formula; symmetry; case; functional; result; observed
TiV3C4; Pm-3m; -; PBEsol; "coefficient of linear expansion at 300 K averaged over the three principal axes 6.368 ×10⁻⁶ K⁻¹; mean Gruneisen parameter ⟨γ⟩ (300 K) 1.853; Cp(300 K) 140.88 J/(mol K); entropy at 298.15 K 108.24 J/(mol K)"; -
HfMoSi2C4; P3m1, no. 156; -; PBEsol+DMFT; electronic heat capacity coefficient 6.744 mJ/(mol K²); -
AlB; R-3m; -; PET-OMAD-S (machine-learned potential); "lowest optical phonon frequency at Γ (imaginary shown as negative) 159.0 cm⁻¹; coefficient of linear expansion at 300 K averaged over the three principal axes 11.72 ×10⁻⁶ K⁻¹; α⊥c(300 K) 7.771 ×10⁻⁶ K⁻¹; CTE ∥ c at 300 K 19.61 ×10⁻⁶ K⁻¹; mean Gruneisen parameter ⟨γ⟩ (300 K) 1.638; Cp(300 K) 37.14 J/(mol K)"; -
Y4AuS3; Cmmm, no. 65; -; r²SCAN; "energy above the convex hull 35 meV atom⁻¹; crystal binding energy relative to isolated atoms 5.50 eV per atom; D(EF) 0.58 per eV per atom; band-structure Sommerfeld coefficient γ_band 10.88 mJ/(mol K²); ρ_calc 6.00 g/cc; SOC-corrected formation energy -1.920 eV per atom"; -
V2Cu; Fmmm, no. 69; -; PBEsol+DMFT; electronic heat capacity coefficient 7.545 mJ/(mol K²); -
Zn2AlAsO6; C2/c, no. 15; -; r²SCAN; "50 K vibrational entropy 7 J/(mol K); 100 K vibrational entropy 34 J/(mol K); 200 K vibrational entropy 99 J/(mol K); 298 K vibrational entropy 161 J/(mol K); 600 K vibrational entropy 304 J/(mol K); 1000 K vibrational entropy 424 J/(mol K)"; -
TcBe8Al3; P3m1, no. 156; -; r²SCAN; "energy above the convex hull 0.0 meV atom⁻¹; crystal binding energy relative to isolated atoms 4.15 eV per atom; D(EF) 0.21 per eV per atom; band-structure Sommerfeld coefficient γ_band 5.9 mJ/(mol K²); ρ_calc 3.49 g/cc"; -
Ta3Nb3W4Mo4; Amm2, no. 38; Amm2 order with 67% unlike pairs; PBEsol+DMFT; electronic heat capacity coefficient 18.86 mJ/(mol K²); -
NbCu7; Fm-3m, no. 225; +1.6% biaxial strain in the (001) plane; PBEsol+DMFT; electronic heat capacity coefficient 38.728 mJ/(mol K²); -
VMo2CrO6; R3; at 4 GPa; PBEsol+DMFT; electronic heat capacity coefficient 14.66 mJ/(mol K²); -
CrNi8; I4/mmm, no. 139; -; r²SCAN; "energy above the convex hull 30 meV atom⁻¹; crystal binding energy relative to isolated atoms 4.49 eV per atom; D(EF) 1.06 per eV per atom; band-structure Sommerfeld coefficient γ_band 22.59 mJ/(mol K²); ρ_calc 8.96 g/cc"; -
Ni5AuZn4; P4/mmm; -; r²SCAN; "energy above the convex hull 35 meV atom⁻¹; crystal binding energy relative to isolated atoms 3.43 eV per atom; D(EF) 0.53 per eV per atom; band-structure Sommerfeld coefficient γ_band 12.4 mJ/(mol K²); ρ_calc 10.38 g/cc; SOC-corrected formation energy -0.176 eV per atom"; -
Zr4TiZn3; P4/mmm, no. 123; -; r²SCAN; "energy above the convex hull 15 meV atom⁻¹; crystal binding energy relative to isolated atoms 4.21 eV per atom; D(EF) 0.65 per eV per atom; band-structure Sommerfeld coefficient γ_band 12.24 mJ/(mol K²); ρ_calc 6.65 g/cc"; -
PaRhIn5; P4/mmm; -; r²SCAN; "energy above the convex hull 0.0 meV atom⁻¹; crystal binding energy relative to isolated atoms 3.80 eV per atom; D(EF) 0.59 per eV per atom; band-structure Sommerfeld coefficient γ_band 9.73 mJ/(mol K²); ρ_calc 9.34 g/cc; SOC-corrected formation energy -0.402 eV per atom"; -
AgPt2Te3; P-3m1, no. 164; -; r²SCAN; "energy above the convex hull 23 meV atom⁻¹; crystal binding energy relative to isolated atoms 3.83 eV per atom; D(EF) 0.15 per eV per atom; band-structure Sommerfeld coefficient γ_band 2.10 mJ/(mol K²); ρ_calc 9.92 g/cc; SOC-corrected formation energy -0.298 eV per atom"; -
Ta2Fe3Pt; P6_3/mmc, no. 194; -; r²SCAN; "energy above the convex hull 57 meV atom⁻¹; crystal binding energy relative to isolated atoms 6.15 eV per atom; D(EF) 0.97 per eV per atom; band-structure Sommerfeld coefficient γ_band 13.68 mJ/(mol K²); ρ_calc 14.05 g/cc; SOC-corrected formation energy -0.226 eV per atom"; -
Ca3Rh2Ge2; Pbcm; -; r²SCAN; "energy above the convex hull 0.0 meV atom⁻¹; crystal binding energy relative to isolated atoms 4.36 eV per atom; D(EF) 0.35 per eV per atom; band-structure Sommerfeld coefficient γ_band 5.74 mJ/(mol K²); ρ_calc 5.21 g/cc"; -
CaIrSn2; Cmcm, no. 63; -; r²SCAN; "energy above the convex hull 0.0 meV atom⁻¹; crystal binding energy relative to isolated atoms 4.56 eV per atom; D(EF) 0.34 per eV per atom; band-structure Sommerfeld coefficient γ_band 3.24 mJ/(mol K²); ρ_calc 8.77 g/cc; SOC-corrected formation energy -0.620 eV per atom"; -
Sc2IrSi; P2_1/m, no. 11; -; r²SCAN; "energy above the convex hull 102 meV atom⁻¹; crystal binding energy relative to isolated atoms 5.89 eV per atom; D(EF) 0.45 per eV per atom; band-structure Sommerfeld coefficient γ_band 4.24 mJ/(mol K²); ρ_calc 7.20 g/cc; SOC-corrected formation energy -0.923 eV per atom"; -
Ir6NiGa5; Immm; (001) surface, 12.7 Å film; PBEsol+DMFT; electronic heat capacity coefficient 22.82 mJ/(mol K²); -
Ho2O2(CN2); P-3m1, no. 164; -; r²SCAN; "50 K vibrational entropy 9.8 J/(mol K); 100 K vibrational entropy 36.4 J/(mol K); 200 K vibrational entropy 91.7 J/(mol K); 298 K vibrational entropy 137.2 J/(mol K); 600 K vibrational entropy 235.9 J/(mol K); 1000 K vibrational entropy 317.8 J/(mol K)"; -
WCr(001) slab; Imma, no. 74; 8.5 Å film; PBEsol+DMFT; electronic heat capacity coefficient 6.440 mJ/(mol K²); -
AuSnTe4; P2/m; -; r²SCAN+rVV10; "energy above the convex hull 78 meV atom⁻¹; crystal binding energy relative to isolated atoms 2.94 eV per atom; D(EF) 0.38 per eV per atom; band-structure Sommerfeld coefficient γ_band 5.34 mJ/(mol K²); ρ_calc 7.15 g/cc; SOC-corrected formation energy -0.054 eV per atom"; -
double perovskite Ba2MnMoO6; -; -; r²SCAN+U; "heat capacity Cv at 50 K 47 J/(mol K); heat capacity Cv at 100 K 108 J/(mol K); heat capacity Cv at 200 K 175 J/(mol K); heat capacity Cv at 298 K 206 J/(mol K); heat capacity Cv at 600 K 236 J/(mol K); heat capacity Cv at 1000 K 244 J/(mol K)"; -
ScBiSe3; P21/m; -; PBEsol; "lowest optical phonon frequency at Γ (imaginary shown as negative) 34.33 cm⁻¹; coefficient of linear expansion at 300 K averaged over the three principal axes 9.422 ×10⁻⁶ K⁻¹; mean Gruneisen parameter ⟨γ⟩ (300 K) 0.415; Cp(300 K) 120.45 J/(mol K); entropy at 298.15 K 206.35 J/(mol K)"; -
SmCo2Si2; I4/mmm; (101) surface, 3.6 Å film; PBEsol+DMFT; electronic heat capacity coefficient 11.690 mJ/(mol K²); -
ZrIr2Co; P4/mmm, no. 123; -; PBEsol+DMFT; electronic heat capacity coefficient 11.660 mJ/(mol K²); -
Ti3VMo; R3m; double counting: fixed, bands: r2scan, kelvin: 600; r²SCAN+DMFT at 600 K with a fixed double counting; "percentage of magnetic-ion-derived states at the poorer edge of the DMFT gap Eg, reported as 0 if Eg is zero or set by a wide band 0.00 %; electronic heat capacity coefficient by DMFT 20.90 mJ/(mol K²)"; -
Ba2Nb5O9; P4/mmm, no. 123; -; PBEsol+DMFT; electronic heat capacity coefficient 9.25 mJ/(mol K²); -
Sc3Ir2Pd; P4/mmm, no. 123; -; r²SCAN; "energy above the convex hull 7 meV atom⁻¹; crystal binding energy relative to isolated atoms 6.13 eV per atom; D(EF) 0.35 per eV per atom; band-structure Sommerfeld coefficient γ_band 4.98 mJ/(mol K²); ρ_calc 10.19 g/cc; SOC-corrected formation energy -1.046 eV per atom"; -
HfRuSi; P-6m2, no. 187; -; PBEsol+DMFT; electronic heat capacity coefficient 4.827 mJ/(mol K²); -
B-V2O5; C2/c, no. 15; -; r²SCAN; "50 K vibrational entropy 3.5 J/(mol K); 100 K vibrational entropy 18.2 J/(mol K); 200 K vibrational entropy 63.7 J/(mol K); 298 K vibrational entropy 107.1 J/(mol K); 600 K vibrational entropy 206.5 J/(mol K); 1000 K vibrational entropy 289.8 J/(mol K)"; V2O5 (Pmmn): standard entropy 131 J/(mol K) (298.15 K, evaluated compilation)